Compound	Symmetry	System	Theory	Volume [Å³ per atom]	lab value
SnIrTi6	Pm-3, no. 200	-	r2SCAN meta-GGA	17	-
WZnBaF7	P2_1/c, no. 14	-	r2SCAN+U	14	-
Ga9ZnAs9S	R3m, no. 160	-	r2SCAN+rVV10	22	-
ZnSc6Te2	P-62m, no. 189	-	GGA-PBEsol	22	-
fcc gold	-	(111) in-plane biaxial strain of -1.5%	HSE06 hybrid DFT	17	unstrained Au (Fm-3m): volume = 16.88 Å³/atom (293 K, diffraction)
AlCo2Ru	Fm-3m, no. 225	-	r2SCAN meta-GGA	12	-
La2CoNi	Amm2	-	r2SCAN meta-GGA	24	-
RuAl3	Pm-3n	-	HSE06 hybrid DFT	14	-
Al6BAs7	R3m, no. 160	-	HSE06 hybrid DFT	22	-
C4H3BrN2	P2_1/c, no. 14	at 1 GPa	HSE06+D3(BJ)	11	C4H3BrN2 (P21/c) at ambient pressure: volume = 12.61 Å³/atom (193 K, diffraction)
RbFrTe5	Cm, no. 8	-	r2SCAN+rVV10	41	-
AgIn3As2Se2	P-4m2	-	r2SCAN meta-GGA	28	-
CsKPtF6	P-31c	-	r2SCAN meta-GGA	22	-
antimony oxybromide (SbOBr)	P4/nmm, no. 129	(001) in-plane biaxial strain of +3%	rev-vdW-DF2	20	-
Mo3Ge2	P-1, no. 2	-	r2SCAN meta-GGA	15	-
AlCuPdZr	P6_3mc, no. 186	-	r2SCAN meta-GGA	16	-
GaTaHfB3	Cmcm, no. 63	-	r2SCAN meta-GGA	11	-
LaPtO	Cmcm	-	r2SCAN meta-GGA	20	-
Zr6Bi7PrO24	P1, no. 1	-	r2SCAN meta-GGA	15	-
Sn3AuSe4	I4/mmm, no. 139	-	r2SCAN+rVV10	25	-
Mo4SeTe7	P3m1	-2.4% biaxial strain in the (0001) plane	rev-vdW-DF2	24	-
Cr3Sr5O12F	P2_1, no. 4	-	r2SCAN+U	15	-
C32H26P2O4	P-1, no. 2	-	HSE06+D3(BJ)	10	-
PdTlRbF3Br	Pm, no. 6	(001) in-plane biaxial strain of +2%	vdW-DF	26	-
Mo4Fe4MnMg3O16	P2, no. 3	-	r2SCAN+U	11	-
cadmium cyanamide (CdCN2)	R-3m, no. 166	-	HSE06 hybrid DFT	13	volume = 13.10 Å³/atom (diffraction)
TlCu2BSe4	I-4, no. 82	-	r2SCAN+SOC	21	-
Ir2B	P21/m	-	r2SCAN meta-GGA	12	-
Ti2FeSi2	P4/mbm, no. 127	-	SevenNet-0 (machine-learned potential)	14	-
Tl6Cs11Cl29	C2/m, no. 12	-	r2SCAN+rVV10	31	volume = 32.17 Å³/atom (diffraction)
Ge4SeTe3	Pm, no. 6	at 6 GPa	HSE06 hybrid DFT	23	-
MgTiRuSn	F-43m	-	r2SCAN meta-GGA	16	-